CaBe2N2 [No. 140] / PET-OMAD-S (machine-learned potential) / lowest optical phonon frequency at Γ (imaginary shown as negative) 149.4 cm-1 / average linear CTE at 300 K 10.70 ppm/°C / in-plane (⊥ c) coefficient of linear thermal expansion at 300 K 2.437 ppm/°C / linear expansion coefficient α∥c at 300 K 27.21 ppm/°C / Grüneisen constant γ at 300 K 1.127 / Cp at 300 K 78.30 J/(mol K)
Al3P2As [No. 44] / r2SCAN meta-GGA / lowest optical phonon frequency at Γ (imaginary shown as negative) 119.9 cm-1 / average linear CTE at 300 K 3.643 ppm/°C / Grüneisen constant γ at 300 K 0.574 / Cp at 300 K 125.94 J/(mol K) / standard entropy at 298.15 K 133.68 J/(mol K)
wolframite InTaO4 [P2/c] / PET-OMAD-S (machine-learned potential) / lowest optical phonon frequency at Γ (imaginary shown as negative) 105.2 cm-1 / average linear CTE at 300 K 3.647 ppm/°C / Grüneisen constant γ at 300 K 0.731 / Cp at 300 K 115.02 J/(mol K) / standard entropy at 298.15 K 118.68 J/(mol K)
CaYSe2 [No. 123] / PET-OMAD-S (machine-learned potential) / lowest optical phonon frequency at Γ (imaginary shown as negative) 80.05 cm-1 / average linear CTE at 300 K 10.55 ppm/°C / in-plane (⊥ c) coefficient of linear thermal expansion at 300 K 10.70 ppm/°C / linear expansion coefficient α∥c at 300 K 10.25 ppm/°C / Grüneisen constant γ at 300 K 1.343 / Cp at 300 K 96.32 J/(mol K)
2H-CuGaO2 / DFT (PBEsol) / lowest optical phonon frequency at Γ (imaginary shown as negative) 54.30 cm-1 / average linear CTE at 300 K 6.741 ppm/°C / in-plane (⊥ c) coefficient of linear thermal expansion at 300 K 9.207 ppm/°C / linear expansion coefficient α∥c at 300 K 1.810 ppm/°C / Grüneisen constant γ at 300 K 1.082 / Cp at 300 K 78.20 J/(mol K)
PdRhIn2 [No. 225] / DFT (PBEsol) / lowest optical phonon frequency at Γ (imaginary shown as negative) 106.1 cm-1 / average linear CTE at 300 K 14.57 ppm/°C / Grüneisen constant γ at 300 K 2.792 / Cp at 300 K 101.84 J/(mol K) / standard entropy at 298.15 K 166.84 J/(mol K)
beta-W / r2SCAN meta-GGA / lowest optical phonon frequency at Γ (imaginary shown as negative) 99.48 cm-1 / average linear CTE at 300 K 4.256 ppm/°C / Grüneisen constant γ at 300 K 1.649 / Cp at 300 K 24.13 J/(mol K) / standard entropy at 298.15 K 33.69 J/(mol K) [experimental value: W (Im-3m): Grüneisen parameter = 1.7 (298 K, thermal expansion), standard entropy = 32.6 J/(mol K) (298.15 K, evaluated compilation); W (bcc, Im-3m): heat capacity = 24.6 J/(mol K) (293 K); W (α, bcc, Im-3m): linear thermal expansion coefficient = 4.5 10⁻⁶/K]
PdIn2 [Fm-3m] / r2SCAN meta-GGA / lowest optical phonon frequency at Γ (imaginary shown as negative) 128.0 cm-1 / average linear CTE at 300 K 13.88 ppm/°C / Grüneisen constant γ at 300 K 2.003 / Cp at 300 K 75.48 J/(mol K) / standard entropy at 298.15 K 128.04 J/(mol K)
Ta3Cr [No. 123] / r2SCAN meta-GGA / lowest optical phonon frequency at Γ (imaginary shown as negative) 118.6 cm-1 / Cp at 300 K 100.24 J/(mol K) / standard entropy at 298.15 K 149.24 J/(mol K)
RhPSe [No. 198] / PET-OMAD-S (machine-learned potential) / lowest optical phonon frequency at Γ (imaginary shown as negative) 135.0 cm-1 / average linear CTE at 300 K 7.900 ppm/°C / Grüneisen constant γ at 300 K 1.574 / Cp at 300 K 66.78 J/(mol K) / standard entropy at 298.15 K 73.02 J/(mol K)
MoAs2 [No. 36] / r2SCAN meta-GGA / lowest optical phonon frequency at Γ (imaginary shown as negative) 139.4 cm-1 / average linear CTE at 300 K 7.249 ppm/°C / Grüneisen constant γ at 300 K 1.468 / Cp at 300 K 70.05 J/(mol K) / standard entropy at 298.15 K 85.41 J/(mol K)
zircon-type ScVO4 [I41/amd] / r2SCAN meta-GGA / lowest optical phonon frequency at Γ (imaginary shown as negative) 103.4 cm-1 / average linear CTE at 300 K 5.269 ppm/°C / Grüneisen constant γ at 300 K 1.006 / Cp at 300 K 109.80 J/(mol K) / standard entropy at 298.15 K 107.40 J/(mol K) [experimental value: linear thermal expansion coefficient = 12.95 10⁻⁶/K (zircon, along c, 293 to 1473 K, high-temperature XRD)]